According to PBEsol, the La-Ag-Zn compound LaAg<sub>2</sub>Zn (R-3m, #166) has a density of states within about 0.2 eV of the Fermi level of 0.701 states/eV per atom and a mean Fermi velocity of 4.814 10⁵ m/s.
According to PBEsol+SOC, neodymium copper oxide (Nd<sub>2</sub>CuO<sub>4</sub>) (I4/mmm, #139) has a density of states within about 0.2 eV of the Fermi level of 1.405 states/eV per atom, a largest spin moment on one atom of 2.669 μB and a largest orbital moment on one atom, in size of 2.166 μB. Experimentally, Nd2CuO4 (I4/mmm) has an ordered moment of 1.3 μB (for Nd, 0.4 K, neutron diffraction).
According to optB88-vdW, Ti<sub>2</sub>NbSiC<sub>4</sub> (11-20) (P3m1, #156) (6.5 Å film) has a density of states within about 0.2 eV of the Fermi level of 0.426 states/eV per atom.
At the r2SCAN+rVV10 level, tin molybdenum selenide (SnMoSe<sub>4</sub>) (Cm, #8) (at 4 GPa) shows a density of states within about 0.2 eV of the Fermi level of 0.364 states/eV per atom.
At the BEEF-vdW level, a (100) slab of Fe-Ir compound Fe<sub>2</sub>Ir (C2/m, #12) (8.3 Å film) shows a density of states within about 0.2 eV of the Fermi level of 1.204 states/eV per atom, a spin polarisation near the Fermi level of -5.46 % and a largest spin moment on one atom of 2.945 μB.
At the HSE06 level, the Pt-Rh-Al compound PtRhAl<sub>2</sub> (I-4m2, #119) (on the lattice of PtNiAl2) shows a density of states within about 0.2 eV of the Fermi level of 0.342 states/eV per atom and a mean Fermi velocity of 7.067 10⁵ m/s.
According to LDA, the Mg-Mn-Ir-Pt compound MgMnIrPt (F-43m, #216) (remark: not the ground state) has a density of states within about 0.2 eV of the Fermi level of 0.565 states/eV per atom, a mean Fermi velocity of 1.899 10⁵ m/s, a spin polarisation near the Fermi level of 86.07 % and a largest spin moment on one atom of 3.211 μB.
At the v2-sregTM level, the Sc-Au-Cd compound ScAu<sub>2</sub>Cd (Fm-3m, #225) shows a density of states within about 0.2 eV of the Fermi level of 0.517 states/eV per atom and a mean Fermi velocity of 6.908 10⁵ m/s.
According to LDA, a (0001) slab of W-Cu-Al compound WCuAl (P3<sub>1</sub>12, #151) (6.4 Å film) has a density of states within about 0.2 eV of the Fermi level of 0.692 states/eV per atom.
At the SOGGA level, the Sr-Ca-Pt-Ga compound SrCaPt<sub>2</sub>Ga<sub>2</sub> (P-3m1, #164) (on the lattice of SrYPt2Ga2) shows a density of states within about 0.2 eV of the Fermi level of 0.602 states/eV per atom.
According to LDA, B2 PdTi (at 2.5 GPa) has a density of states within about 0.2 eV of the Fermi level of 1.490 states/eV per atom and a mean Fermi velocity of 3.740 10⁵ m/s.
At the PBEsol level, the Fe-Co compound Fe<sub>4</sub>Co<sub>3</sub> (I4/mmm, #139) (at 8 GPa) shows a density of states within about 0.2 eV of the Fermi level of 0.775 states/eV per atom, a spin polarisation near the Fermi level of -59.06 % and a largest spin moment on one atom of 2.640 μB.
According to BLYP, a (110) slab of Fe-Rh-Pd compound FeRhPd (P4/nmm, #129) (5.7 Å film) has a density of states within about 0.2 eV of the Fermi level of 1.148 states/eV per atom, a spin polarisation near the Fermi level of -10.86 % and a largest spin moment on one atom of 3.106 μB.
At the AM05 level, Pd<sub>2</sub>La<sub>2</sub>GeAs (P-6m2, #187) (at 4 GPa) shows a density of states within about 0.2 eV of the Fermi level of 0.586 states/eV per atom.
At the PBEsol level, a (010) slab of strontium indium aluminum silicide (Sr<sub>3</sub>InAlSi<sub>2</sub>) (Imm2, #44) (9.5 Å film) shows a density of states within about 0.2 eV of the Fermi level of 0.572 states/eV per atom.
At the WC level, titanium nitride (TiN) (P-62m, #189) shows a density of states within about 0.2 eV of the Fermi level of 0.869 states/eV per atom.
According to HSE12s, the Ag-Cu-Al compound AgCuAl<sub>2</sub> (P6<sub>3</sub>mc, #186) (on the lattice of IrCuAl2) has a density of states within about 0.2 eV of the Fermi level of 0.206 states/eV per atom.
According to PBEsol, a (110) slab of Au-Ag-In compound Au<sub>2</sub>Ag<sub>12</sub>In<sub>5</sub> (C2/m, #12) (13.3 Å film) (remark: doubtful) has a density of states within about 0.2 eV of the Fermi level of 0.327 states/eV per atom.
According to HSE03, zirconium sulfide (ZrS) (P4/nmm, #129) (+1% biaxial strain in the (001) plane) has a density of states within about 0.2 eV of the Fermi level of 0.556 states/eV per atom, an energy relative to the unstrained cell of 0.728 meV/atom and a mean in-plane stress, positive in tension of 1.430 GPa.
According to HISS, a (101) slab of Sc-Pd-Ga compound Sc<sub>3</sub>PdGa<sub>2</sub> (P4/mmm, #123) (6.3 Å film) has a density of states within about 0.2 eV of the Fermi level of 0.547 states/eV per atom.
According to r²SCAN, a (010) slab of Rh-Zn-Al compound Rh<sub>3</sub>Zn<sub>2</sub>Al (Cmmm, #65) (18.9 Å film) has a density of states within about 0.2 eV of the Fermi level of 0.364 states/eV per atom.
According to r2SCAN+SOC, Ag5Al (Cmmm) has a density of states within about 0.2 eV of the Fermi level of 0.284 states/eV per atom.
According to BLYP, B2 NiMn (Pm-3m) has a density of states within about 0.2 eV of the Fermi level of 0.789 states/eV per atom, a mean Fermi velocity of 3.268 10⁵ m/s, a spin polarisation near the Fermi level of -64.31 % and a largest spin moment on one atom of 3.529 μB.
According to rev-vdW-DF2, the Y-Nb-Ru compound YNb<sub>2</sub>Ru<sub>3</sub> (P4/mmm, #123) has a density of states within about 0.2 eV of the Fermi level of 0.968 states/eV per atom.